1. zinc tin nitride (ZnSnN2) in R3m, No. 160, initial space group Cm: r²SCAN+D3(BJ) cell volume per atom 13.5 Å³ per atom
2. Ni4W in I4/m, No. 87: BLYP cell volume per atom 12.3 Å³ per atom; vs observed: volume 11.67 Å³/atom (diffraction)